DFT results

Formula & Space group & System & observed & Functional & Remark & Result \\
\hline
TiNbSi$_{2}$As$_{2}$ & #99 & - & - & PET-OMAD-S (machine-learned potential) & - & volume 15.6 Å³ per atom \\
K2SrCdF6 & P21/c & - & - & r²SCAN & - & convex hull distance ΔE$_{hull}$ 34 meV/atom; E$_{coh}$ per atom 4.16 eV atom⁻¹; density 3.72 g/cm³ \\
La2CoS & Cmcm & - & - & r2SCAN+rVV10 & - & number of electrons in occupied 3p states per S atom 4.5; occupied S 3p band center relative to the Fermi level -4.59 eV \\
C$_{15}$H$_{17}$N$_{3}$O$_{4}$ & #2 & - & - & r2SCAN+rVV10 & - & CBM effective mass 12.00 m₀ \\
Li2Sc2PaSe6 & C2/m & - & - & r²SCAN & - & convex hull distance ΔE$_{hull}$ 23 meV/atom; E$_{coh}$ per atom 4.73 eV atom⁻¹; density 5.10 g/cm³; ΔH$_{f}$ (incl. SOC) -1.754 eV atom⁻¹ \\
Li$_{2}$PdP$_{2}$O$_{7}$ & #74 & - & - & r²SCAN & - & single-axis rms displacement u$_{rms}$ (Li, 0 K) 0.088 Å; single-axis rms displacement u$_{rms}$ (Pd, 0 K) 0.038 Å; single-axis rms displacement u$_{rms}$ (P, 0 K) 0.043 Å; single-axis rms displacement u$_{rms}$ (O, 0 K) 0.058 Å \\
CsCl-type InLa & #221 & on the lattice of MgLa & - & PBEsol & - & elastic constant C$_{44}$ 39.51 GPa; Poisson's ratio ν$_{H}$ in the Hill approximation 0.325; polycrystalline longitudinal elastic wave velocity v$_{l}$ 3.363 km/s; polycrystalline transverse sound velocity 1.713 km/s; Debye temperature from elastic wave velocities 184.2 K \\
CaMnO3 & Pnma & start: r²SCAN & band gap 1.55 eV (onset of optical conductivity) & G₀W₀@r2SCAN & - & r2SCAN+G0W0 band gap 2.27 eV; smallest direct QP gap between same-spin bands from single-shot GW on r2SCAN 2.28 eV; spin splitting of the conduction band edge (r2SCAN+G0W0) 0.00 eV; VBM spin splitting from G0W0 with an r2SCAN starting point 0.00 eV \\
BaPdSb$_{2}$ & #63 & - & - & r2SCAN+rVV10 & - & width of the hyperbolic region 0.00 eV; ⟨ε$_{2}$^inter⟩ (800–2500 nm) 25 \\
SiP$_{2}$O$_{7}$ & #176 & - & - & r²SCAN & - & formation energy per atom -2.50 eV atom⁻¹ \\
C & #227 & nearest-neighbor Sn$_{\mathrm{C}}$–Ge$_{\mathrm{C}}$ pair & - & HSE06 & Ge_C–Sn_C(+2) may not be converged; shallow levels aren't counted & highest charge state in which the defect is stable 2 e \\
La2Zn3Al6 & P-62m & - & - & r²SCAN & - & shear modulus of elasticity 63.9 GPa; Young's modulus 150 GPa; Poisson's ratio 0.18; density 4.75 g/cm³; bulk modulus B 77.1 GPa; A^U 0.03 \\
ζ′-Au$_{5}$Sn & - & +3% biaxial strain in the (0001) plane & unstrained Au5Sn (R32): band gap 0 eV (a metal, no gap) & HSE06 & - & theoretical electronic band gap 0.00 eV \\
alpha-tetrathiafulvalene (C$_{6}$H$_{4}$S$_{4}$) & - & at 4 GPa & - & rVV10 & - & lowest optical phonon frequency at Γ (imaginary shown as negative) 57.55 cm^-1 \\
CdGa4P4S & R3m & Cd vacancy, in the growth that favours it most & - & r2SCAN with HSE06 band edges & further charges may be stable & formation energy at the VBM for charge state -1 2.26 eV; formation energy at the VBM for charge state -2 3.05 eV \\
amorphous In$_{0.59}$Sn$_{0.31}$Zn$_{0.1}$O$_{1.6}$ & - & - & - & r2SCAN+rVV10 & a learned potential made the glass & specific heat capacity in the harmonic approximation at 100 K 0.167 J/g·K; specific heat capacity in the harmonic approximation at 150 K 0.242 J/g·K; specific heat capacity in the harmonic approximation at 200 K 0.300 J/g·K; specific heat capacity in the harmonic approximation at 250 K 0.342 J/g·K; specific heat capacity in the harmonic approximation at 300 K 0.372 J/g·K; specific heat capacity in the harmonic approximation at 400 K 0.410 J/g·K \\
GdNi$_{2}$Ga & #51 & - & - & r²SCAN & the magnetic order is undecided & site magnetic moment (max.) 7.04 μ_B; saturation magnetisation μ_0M_s 0.00 T; magnitude of the spin polarization at the Fermi level 0.00 %; energy of the lowest non-ferromagnetic order relative to the ferromagnetic state -1 meV per magnetic atom \\
V$_{2}$O$_{3}$(SeO$_{3}$)$_{2}$ & #14 & point defect Mn$_{\mathrm{V}}$, site 4e at 0.04 0.17 0.43 & - & HSE06 & further charges may be stable & E(1+/0) - E$_{VBM}$ 0.21 eV; E$_{CBM}$ - E(1+/0) 3.10 eV; E(0/1-) - E$_{VBM}$ 1.67 eV; E$_{CBM}$ - E(0/1-) 1.63 eV \\
CsLa$_{2}$CuSe$_{3}$S & #63 & - & - & r2SCAN+rVV10 & - & n-type DOS effective mass 0.77 m₀; conduction-band effective DOS at 300 K 1.7e+19 cm⁻³; E$_{CB2}$ − E$_{CB1}$ 0.03 eV; hole effective mass 3.6 m₀; DOS effective mass m*$_{DOS}$ (holes) 5.5 m₀; valence band effective density of states N$_{v}$ at 300 K 3.3e+20 cm⁻³ \\
CaWO4 & I41/a & - & volume 13.04 Å³/atom (298 K, diffraction) & PBEsol & - & volume 12.8 Å³ per atom \\
CoPt$_{2}$ & #139 & - & - & r²SCAN & - & CIELAB lightness L* 86; redness (a*) 1; CIE b* 4; C* value in CIELAB color space 4 \\
Cd$_{4}$ZnO$_{5}$ & #79 & - & - & r²SCAN & may be too low, without LO-TO splitting & max. phonon frequency 490 cm^-1 \\
CuNb2HS4 & Pmma & - & - & r²SCAN & - & volume 18.0 Å³ per atom \\
Nb$_{5}$Mo$_{4}$Ru (101) & #123 & 12.5 Å film & - & r²SCAN & - & workfunction 3.55 eV \\